Measured properties

In the laboratory, ZrGePt (Pnma, Z = 4, 295 K, diffraction) shows a volume of the unit cell of 202.9 Å³. According to lab measurements, AgO (F-43m, 8 atoms per cell, diffraction) has a volume of the unit cell of 111.7 Å³. In the laboratory, NaTl (NaTl type, Fd-3m, Z = 8) shows a volume of the unit cell of 416.8 Å³. According to lab measurements, EuZnAsF (P4/nmm, 8 atoms per cell, powder) has a volume of the unit cell of 152.7 Å³. According to lab measurements, AgCrSe2 (R3m, hexagonal axes, 12 atoms per cell) has a volume of the unit cell of 250.4 Å³. According to lab measurements, MnInNi2 (Fm-3m, 16 atoms per cell, diffraction) has a volume of the unit cell of 223.4 Å³. According to lab measurements, CeAl3Pd2 (P6/mmm, 6 atoms per cell, diffraction) has a volume of the unit cell of 108.5 Å³. According to lab measurements, Sc6Te2Os (P-62m, 9 atoms per cell, diffraction) has a volume of the unit cell of 194.7 Å³.